DFT results

- trigonal SbI3 (No. 162): HSE06 calculated band gap 2.3 eV [observed: SbI3 (R-3): band gap = 2.3 eV]
- monoclinic C2H8N4O3 (No. 14), at 0.5 GPa: r2SCAN+D4 calculated band gap 5.8 eV
- tetragonal ordered Mg0.25Hg0.25Cd0.5S (No. 121): GW (G0W0@r2SCAN) calculated band gap 2.5 eV
- SrZnAsF, (100) film, about 8 Å thick, with P for the outermost As: HSE06 calculated band gap 1.8 eV
- Be2SnGeSb2As2 (C2): AM05 calculated band gap 0.0 eV
- KAg2IrCl6 (R-3): r2SCAN+rVV10 calculated band gap 2.5 eV
- C8H16Br4S2Te (P21/c): r2SCAN+rVV10 calculated band gap 2.2 eV
- tetragonal BaY2F8 (No. 123): HSE06 calculated band gap 8.4 eV
- orthorhombic BaAg2SnO4 (No. 23): HSE06 calculated band gap 0.9 eV
- monoclinic MoOF (No. 12): HSE06 calculated band gap 2.8 eV
- monoclinic Cs3VO3Se (No. 11): HSE06 calculated band gap 4.0 eV
- monoclinic V2O3(OH)2 (No. 12): r2SCAN+rVV10 calculated band gap 0.1 eV [observed: V2O3(OH)2 (C2/m): optical gap = 1.2 eV (nanostructure, absorption onset from reflectance)]